[HSE06] CaAl2Si2-type As2BaCd2 (space group P-3m1, no. 164), barium vacancy: (0/1-) defect level above the top of the valence band = 0.01 eV, (0/1-) defect level below the bottom of the conduction band = 0.97 eV, (1-/2-) defect level above the top of the valence band = 0.05 eV, (1-/2-) defect level below the bottom of the conduction band = 0.93 eV
[HSE06+D3(BJ)] Hf2S6Si (space group P-31m, no. 162) (remark: doubtful: it includes the strain energy of another functional's geometry): formation energy referenced to the P-3m1 phases of SiS2 and HfS2 = 99.72 meV atom⁻¹
[PET-MAD-S 1.6 (machine-learned potential)] As5B2Ga4Sb (space group P3m1, no. 156): stiffness matrix element C44 = 45.78 GPa, Poisson's ratio (Hill) = 0.217, estimated Vickers hardness (empirical correlation) = 8.135 GPa, polycrystalline longitudinal elastic wave velocity vl = 5.254 km s⁻¹, aggregate shear-wave velocity VS = 3.157 km s⁻¹, elastic Debye temperature θD = 380.5 K
[r2SCAN+rVV10 with HSE06 band edges] calcium lanthanum silver telluride (CaLaAgTe3) (space group P2_1/m, no. 11), silver-on-calcium antisite, optimal growth conditions for forming the defect (remark: further charges may be stable): defect formation enthalpy with the Fermi energy at midgap = 0.62 eV
[r2SCAN+rVV10] rutile MnF2 (space group P42/mnm) (remark: without LO-TO splitting): highest phonon wavenumber at q = 0 (without LO–TO splitting) = 484 1/cm [experiment: highest zone-centre phonon = 476 cm⁻¹ (polarized Raman scattering at room temperature)]
[r2SCAN+rVV10] bilayer graphene: interlayer normal stiffness = 107.4 GPa/nm, interlayer sliding stiffness = 12.6 GPa/nm, spacing between the closest atomic planes of the two layers = 3.382 angstrom
[r2SCAN] Ge2Si2Zr5 (space group Cmce, no. 64): distance between nearest silicon atoms = 2.49 angstrom, nearest-neighbour bond length d(Zr–Si) = 2.77 angstrom, nearest-neighbour bond length d(Zr–Ge) = 2.78 angstrom
[r2SCAN] rubidium yttrium copper sulfide (RbY2CuS4) (space group Cmcm, no. 63): max. polar LO freq. = 338 1/cm
[r2SCAN] half-Heusler NiSbSc: ⟨V_Bader⟩(Sc) = 11.2 Å3, ⟨V_Bader⟩(Ni) = 16.6 Å3, ⟨V_Bader⟩(Sb) = 28.3 Å3
[r2SCAN] intermetallic SrMgRh (space group P4/nmm, no. 129): spectral extent of optical hyperbolicity = 0.00 eV, ⟨ε2^inter⟩ (800–2500 nm) = 30
[the RPA on formation and cohesion (on r2SCAN's orbitals)] ilmenite-type MgO3Ti: RPA cohesive energy = 5.86 eV per atom
[optB86b-vdW] C6H5NO3 (space group P2_1/m, no. 11), 1 GPa: me* = 1.89 m₀
[r2SCAN] manganese nickel silicide (MnNi5Si) (space group P4/mmm, no. 123): unscreened plasma energy of the conduction electrons = 4.71 eV, lowest unscreened intraband plasma energy over electric-field directions = 4.59 eV, lowest plasmon frequency = 12.65 eV, plasmonic quality factor −ε1/ε2 at 633 nm = 0.01, solar absorptivity of the opaque material = 39 %, visible transmittance T_vis at a film thickness of 10 nm = 18 %
[r2SCAN-L] aluminum selenide (AlSe) (space group P6_3/mmc, no. 194): density of electronic states g(E) within roughly 0.2 eV on either side of the Fermi level = 0.319 states/eV per atom, ⟨vF⟩ = 7.492 10⁵ m/s
[r2SCAN+U+rVV10] CrVF8 (space group P21): formation energy from the elements = -2.87 eV per atom
[a dielectric-dependent hybrid + SOC] NaSbO3/AgTa0.25Nb0.75O3 heterojunction, strained to K0.5Na0.5NbO3 (001): ΔEv (first layer relative to the second layer) = -1.33 eV, calculated energy gap of the first layer = 3.04 eV, calculated energy gap of the second layer = 2.44 eV